## monoclinic Mg-Ir-Pt compound Mg$_6$IrPt$_5$ (#10)
DFT (r2SCAN) results
formation energy relative to the convex hull: 17 meV/atom
cohesive energy per atom: 4.63 eV atom⁻¹
total density of states (TDOS) at E$_F$: 0.23 per eV per atom
bare Sommerfeld coefficient: 6.6 mJ/(mol K²)
mass density: 11.9 g cm⁻³
energy of formation including the spin-orbit interaction: -0.773 eV atom⁻¹

## cubic ordered Ta$_{0.5}$Nb$_{0.5}$Cr$_2$ (#216)
DFT (r2SCAN) results
formation energy relative to the convex hull: 106 meV/atom
cohesive energy per atom: 4.62 eV atom⁻¹
total density of states (TDOS) at E$_F$: 0.89 per eV per atom
bare Sommerfeld coefficient: 6.33 mJ/(mol K²)
mass density: 9.73 g cm⁻³
energy of formation including the spin-orbit interaction: 0.101 eV atom⁻¹

## hexagonal Ca-Mg-Ni compound CaMg$_3$Ni$_2$ (#191)
DFT (r2SCAN) results
formation energy relative to the convex hull: 104 meV/atom
cohesive energy per atom: 2.80 eV atom⁻¹
total density of states (TDOS) at E$_F$: 0.58 per eV per atom
bare Sommerfeld coefficient: 8.16 mJ/(mol K²)
mass density: 3.30 g cm⁻³

## ScCu4Au (F-43m)
DFT (r2SCAN) results
formation energy relative to the convex hull: 0.0 meV/atom
cohesive energy per atom: 4.17 eV atom⁻¹
total density of states (TDOS) at E$_F$: 0.54 per eV per atom
bare Sommerfeld coefficient: 7.68 mJ/(mol K²)
mass density: 10 g cm⁻³
energy of formation including the spin-orbit interaction: -0.339 eV atom⁻¹

## orthorhombic niobium iron carbide (Nb$_4$FeC$_2$) (#63)
DFT (r2SCAN) results
formation energy relative to the convex hull: 74 meV/atom
cohesive energy per atom: 6.95 eV atom⁻¹
total density of states (TDOS) at E$_F$: 0.44 per eV per atom
bare Sommerfeld coefficient: 7.28 mJ/(mol K²)
mass density: 7.91 g cm⁻³

## LaRhPdSi2 (I-4m2)
DFT (r2SCAN) results
formation energy relative to the convex hull: 52 meV/atom
cohesive energy per atom: 5.55 eV atom⁻¹
total density of states (TDOS) at E$_F$: 0.72 per eV per atom
bare Sommerfeld coefficient: 8.50 mJ/(mol K²)
mass density: 7.53 g cm⁻³

## rhombohedral Sc-Ni-Rh-Ag compound Sc$_4$NiRh$_2$Ag (#166)
DFT (r2SCAN) results
formation energy relative to the convex hull: 35 meV/atom
cohesive energy per atom: 5.00 eV atom⁻¹
total density of states (TDOS) at E$_F$: 0.58 per eV per atom
bare Sommerfeld coefficient: 10.96 mJ/(mol K²)
mass density: 6.69 g cm⁻³

## trigonal calcium plutonium telluride (CaPuTe$_2$) (#164)
r2SCAN+rVV10 results
formation energy relative to the convex hull: 0.0 meV/atom
cohesive energy per atom: 4.42 eV atom⁻¹
total density of states (TDOS) at E$_F$: 0.32 per eV per atom
bare Sommerfeld coefficient: 3.04 mJ/(mol K²)
mass density: 7.06 g cm⁻³
energy of formation including the spin-orbit interaction: -1.636 eV atom⁻¹

## Mg3Al8 (C2/m)
DFT (r2SCAN) results
formation energy relative to the convex hull: 35 meV/atom
cohesive energy per atom: 3.05 eV atom⁻¹
total density of states (TDOS) at E$_F$: 0.37 per eV per atom
bare Sommerfeld coefficient: 9.7 mJ/(mol K²)
mass density: 2.49 g cm⁻³

## trigonal La-Sc-Ni-Sn compound LaScNi$_2$Sn$_2$ (#164)
DFT (r2SCAN) results
formation energy relative to the convex hull: 0.0 meV/atom
cohesive energy per atom: 4.66 eV atom⁻¹
total density of states (TDOS) at E$_F$: 0.41 per eV per atom
bare Sommerfeld coefficient: 5.76 mJ/(mol K²)
mass density: 7.12 g cm⁻³
energy of formation including the spin-orbit interaction: -0.697 eV atom⁻¹

## CaIrCu (Imma)
DFT (r2SCAN) results
formation energy relative to the convex hull: 0.0 meV/atom
cohesive energy per atom: 4.74 eV atom⁻¹
total density of states (TDOS) at E$_F$: 0.57 per eV per atom
bare Sommerfeld coefficient: 4.05 mJ/(mol K²)
mass density: 9.59 g cm⁻³
energy of formation including the spin-orbit interaction: -0.370 eV atom⁻¹

## tetragonal Hf-Au compound HfAu (#129)
DFT (r2SCAN) results
formation energy relative to the convex hull: 0.0 meV/atom
cohesive energy per atom: 5.48 eV atom⁻¹
total density of states (TDOS) at E$_F$: 0.47 per eV per atom
bare Sommerfeld coefficient: 2.20 mJ/(mol K²)
mass density: 16.17 g cm⁻³
energy of formation including the spin-orbit interaction: -0.606 eV atom⁻¹

## orthorhombic Mg-Rh-Cu compound Mg$_6$RhCu$_5$ (#65)
DFT (r2SCAN) results
formation energy relative to the convex hull: 63 meV/atom
cohesive energy per atom: 3.07 eV atom⁻¹
total density of states (TDOS) at E$_F$: 0.34 per eV per atom
bare Sommerfeld coefficient: 9.5 mJ/(mol K²)
mass density: 5.19 g cm⁻³

## hexagonal lanthanum palladium phosphide (LaPdP) (#187)
DFT (r2SCAN) results
formation energy relative to the convex hull: 13 meV/atom
cohesive energy per atom: 5.23 eV atom⁻¹
total density of states (TDOS) at E$_F$: 0.27 per eV per atom
bare Sommerfeld coefficient: 1.89 mJ/(mol K²)
mass density: 7.22 g cm⁻³

## hexagonal Mg-Cu-Al compound Mg$_2$CuAl (#194)
DFT (r2SCAN) results
formation energy relative to the convex hull: 77 meV/atom
cohesive energy per atom: 2.81 eV atom⁻¹
total density of states (TDOS) at E$_F$: 0.27 per eV per atom
bare Sommerfeld coefficient: 2.52 mJ/(mol K²)
mass density: 3.33 g cm⁻³

## tetragonal W-Fe-Pt compound W$_2$FePt (#123)
DFT (r2SCAN) results
formation energy relative to the convex hull: 190 meV/atom
cohesive energy per atom: 6.55 eV atom⁻¹
total density of states (TDOS) at E$_F$: 0.47 per eV per atom
bare Sommerfeld coefficient: 4.44 mJ/(mol K²)
mass density: 17.64 g cm⁻³
energy of formation including the spin-orbit interaction: 0.031 eV atom⁻¹

## trigonal niobium selenide (Nb$_2$Se$_3$) (#156)
r2SCAN+rVV10 results
formation energy relative to the convex hull: 94 meV/atom
cohesive energy per atom: 5.28 eV atom⁻¹
total density of states (TDOS) at E$_F$: 0.46 per eV per atom
bare Sommerfeld coefficient: 5.40 mJ/(mol K²)
mass density: 6.91 g cm⁻³
experimental value: Nb2Se3 (Mo2S3 type, P21/m): density 7.012 g/cm³ (X-ray density, X-ray diffraction); Nb2Se3 (P21/m): Sommerfeld coefficient 9.95 mJ/(mol K²) (by relaxation calorimetry, on a flux-grown single crystal)

## orthorhombic Ta-Ga-Sn compound Ta$_5$Ga$_2$Sn (#69)
DFT (r2SCAN) results
formation energy relative to the convex hull: 16 meV/atom
cohesive energy per atom: 6.33 eV atom⁻¹
total density of states (TDOS) at E$_F$: 0.61 per eV per atom
bare Sommerfeld coefficient: 11.60 mJ/(mol K²)
mass density: 13.91 g cm⁻³
energy of formation including the spin-orbit interaction: -0.252 eV atom⁻¹

## tetragonal tungsten chromium manganese boride (W$_2$CrMn$_5$B$_2$) (#127)
DFT (r2SCAN) results
formation energy relative to the convex hull: 134 meV/atom
cohesive energy per atom: 4.88 eV atom⁻¹
total density of states (TDOS) at E$_F$: 0.57 per eV per atom
bare Sommerfeld coefficient: 13.5 mJ/(mol K²)
mass density: 10.62 g cm⁻³
energy of formation including the spin-orbit interaction: -0.075 eV atom⁻¹

## Ba2GaAl3 (Pmm2)
DFT (r2SCAN) results
formation energy relative to the convex hull: 25 meV/atom
cohesive energy per atom: 3.30 eV atom⁻¹
total density of states (TDOS) at E$_F$: 0.43 per eV per atom
bare Sommerfeld coefficient: 6.00 mJ/(mol K²)
mass density: 3.84 g cm⁻³

## ScHfGaGe3 (Amm2)
DFT (r2SCAN) results
formation energy relative to the convex hull: 25 meV/atom
cohesive energy per atom: 4.68 eV atom⁻¹
total density of states (TDOS) at E$_F$: 0.37 per eV per atom
bare Sommerfeld coefficient: 5.22 mJ/(mol K²)
mass density: 7.89 g cm⁻³
energy of formation including the spin-orbit interaction: -0.534 eV atom⁻¹

## tetragonal Ca-Ni-Rh-Ga compound CaNiRhGa$_2$ (#119)
DFT (r2SCAN) results
formation energy relative to the convex hull: 30 meV/atom
cohesive energy per atom: 4.18 eV atom⁻¹
total density of states (TDOS) at E$_F$: 0.40 per eV per atom
bare Sommerfeld coefficient: 4.70 mJ/(mol K²)
mass density: 6.55 g cm⁻³

## GaSn4Se6 (Cc)
r2SCAN+rVV10 results
formation energy relative to the convex hull: 109 meV/atom
cohesive energy per atom: 3.43 eV atom⁻¹
total density of states (TDOS) at E$_F$: 0.14 per eV per atom
bare Sommerfeld coefficient: 3.5 mJ/(mol K²)
mass density: 5.21 g cm⁻³
energy of formation including the spin-orbit interaction: -0.409 eV atom⁻¹

## monoclinic As2 Sc4 Se1 Te1 (#10)
DFT (r2SCAN) results
formation energy relative to the convex hull: 40 meV/atom
cohesive energy per atom: 4.95 eV atom⁻¹
total density of states (TDOS) at E$_F$: 0.46 per eV per atom
bare Sommerfeld coefficient: 8.64 mJ/(mol K²)
mass density: 5.11 g cm⁻³
energy of formation including the spin-orbit interaction: -1.615 eV atom⁻¹

## triclinic lithium silver copper chloride (LiAg$_2$CuCl$_6$) (#1)
DFT (r2SCAN) results
formation energy relative to the convex hull: 42 meV/atom
cohesive energy per atom: 2.80 eV atom⁻¹
total density of states (TDOS) at E$_F$: 0.08 per eV per atom
bare Sommerfeld coefficient: 2.0 mJ/(mol K²)
mass density: 3.78 g cm⁻³

## tetragonal Sc-Ag-Bi compound ScAgBi$_2$ (#129)
r2SCAN+rVV10 results
formation energy relative to the convex hull: 110 meV/atom
cohesive energy per atom: 3.44 eV atom⁻¹
total density of states (TDOS) at E$_F$: 0.30 per eV per atom
bare Sommerfeld coefficient: 2.84 mJ/(mol K²)
mass density: 9.76 g cm⁻³
energy of formation including the spin-orbit interaction: -0.295 eV atom⁻¹

## monoclinic Hf-Nb-Zn compound Hf$_2$NbZn$_2$ (#12)
DFT (r2SCAN) results
formation energy relative to the convex hull: 103 meV/atom
cohesive energy per atom: 4.51 eV atom⁻¹
total density of states (TDOS) at E$_F$: 0.68 per eV per atom
bare Sommerfeld coefficient: 8.05 mJ/(mol K²)
mass density: 10.72 g cm⁻³
energy of formation including the spin-orbit interaction: -0.094 eV atom⁻¹

## orthorhombic La-Pt-Sn compound La$_3$Pt$_2$Sn$_3$ (#63)
DFT (r2SCAN) results
formation energy relative to the convex hull: 13 meV/atom
cohesive energy per atom: 5.20 eV atom⁻¹
total density of states (TDOS) at E$_F$: 0.33 per eV per atom
bare Sommerfeld coefficient: 6.32 mJ/(mol K²)
mass density: 9.19 g cm⁻³
energy of formation including the spin-orbit interaction: -1.077 eV atom⁻¹

## CoVTe4 (P2/m)
r2SCAN+rVV10 results
formation energy relative to the convex hull: 114 meV/atom
cohesive energy per atom: 3.58 eV atom⁻¹
total density of states (TDOS) at E$_F$: 0.62 per eV per atom
bare Sommerfeld coefficient: 8.76 mJ/(mol K²)
mass density: 7.04 g cm⁻³
energy of formation including the spin-orbit interaction: -0.256 eV atom⁻¹

## hexagonal Hf-Mn-Ga compound Hf$_6$MnGa$_2$ (#189)
DFT (r2SCAN) results
formation energy relative to the convex hull: 51 meV/atom
cohesive energy per atom: 5.52 eV atom⁻¹
total density of states (TDOS) at E$_F$: 0.77 per eV per atom
bare Sommerfeld coefficient: 16.29 mJ/(mol K²)
mass density: 11.98 g cm⁻³
energy of formation including the spin-orbit interaction: -0.295 eV atom⁻¹

## WCrRh6 (P4/mmm)
DFT (r2SCAN) results
formation energy relative to the convex hull: 8 meV/atom
cohesive energy per atom: 5.72 eV atom⁻¹
total density of states (TDOS) at E$_F$: 0.80 per eV per atom
bare Sommerfeld coefficient: 15.12 mJ/(mol K²)
mass density: 12.79 g cm⁻³
energy of formation including the spin-orbit interaction: -0.204 eV atom⁻¹

## tetragonal strontium magnesium antimonide (SrMgSb$_2$) (#129)
r2SCAN+rVV10 results
formation energy relative to the convex hull: 27 meV/atom
cohesive energy per atom: 3.20 eV atom⁻¹
total density of states (TDOS) at E$_F$: 0.18 per eV per atom
bare Sommerfeld coefficient: 1.68 mJ/(mol K²)
mass density: 4.98 g cm⁻³
energy of formation including the spin-orbit interaction: -0.863 eV atom⁻¹